Computed values

GaP0.969N0.031 (F-43m), random alloy; r²SCAN; mixing enthalpy ΔH_mix: 18.9 meV atom⁻¹; alloy interaction parameter: 1.268 eV per shared site; mass density: 4.18 g/cc; volume expansion relative to Vegard's rule: -0.1 %
CaYCuTe₃ (P2₁/m, monoclinic), (100) facet, CuTe termination above Ca, from the bulk band edges; r2SCAN+rVV10; surface electron affinity: 5.28 eV
Zr₂Co₃Ga₄ (Fmmm, orthorhombic); r2SCAN+SOC; orbital moment μ_L of Zr for b-axis magnetisation: -0.003 Bohr magnetons; Zr orbital magnetic moment (spin quantization axis along a): -0.003 Bohr magnetons
K2NiF4-type distrontium titanate; PBEsol; volume per atom: 13.4 A^3/atom; vs experimental value: volume = 13.58 Å³/atom (diffraction)
Sc₃Au₅ (P6̄2m, hexagonal); r²SCAN; 400–700 nm absorption cross section per volume of a sphere in water in the small-particle limit: 21 μm²/μm³; 700–1350 nm absorption cross section per volume of a sphere in water in the small-particle limit: 6.9 μm²/μm³
quartz (silicon dioxide) (P3₂21, trigonal), gallium-sodium pair (Ga_{Si}–Naᵢ); HSE06 (remark: the host may rearrange around Ga_Si–Na_i(-2); Ga_Si–Na_i(-2) may not be converged; some electrons of Ga_Si–Na_i(-2) may be the host's own; the host may rearrange around Na_i(-1)); E_b for Ga_{Si} (q = -1) + Naᵢ (q = -1) → (Ga_{Si}–Naᵢ) (q = -2) (energy cost of separating the pair): 0.52 eV
CoSbS (cobalt sulfoantimonide) (P2₁3, cubic); r²SCAN; enthalpy of formation: -0.35 eV per atom
Zr₆CCl₁₄ (Cmce, orthorhombic); r²SCAN; second-order elastic constant C44: 22.9 GPa; second-order elastic constant C55: 23.2 GPa; second-order elastic constant C66: 12.0 GPa
LaCeO₂Cl₂ (P4mm, tetragonal); r2SCAN+U; principal component of the electric field gradient at the lanthanum site: 5.00 ×10²¹ V/m²; asymmetry parameter η of the La EFG tensor: 0.13; magnitude of the La quadrupole coupling constant: 24.9 MHz; highest-frequency La NQR line: 5.33 MHz; principal component of the electric field gradient at the oxygen site: -0.43 ×10²¹ V/m²; asymmetry parameter η of the O EFG tensor: 0.54
Y₂Ru₂Sn (C2/c, monoclinic); r²SCAN; density of states at the Fermi level with spin-orbit coupling: 0.28 per eV per atom
hexagonal Co(0001)/PbF₂(111) junction; r2SCAN+rVV10; shortest nearest-neighbor distance across the interface: 2.07 Å; interface dipole (ID): 1.05 eV
cubic BaOsO₃; r²SCAN; reflectance at a wavelength of 450 nm: 11 %; reflectance at a wavelength of 550 nm: 23 %; reflectance at a wavelength of 633 nm: 29 %; reflectance at a wavelength of 650 nm: 29 %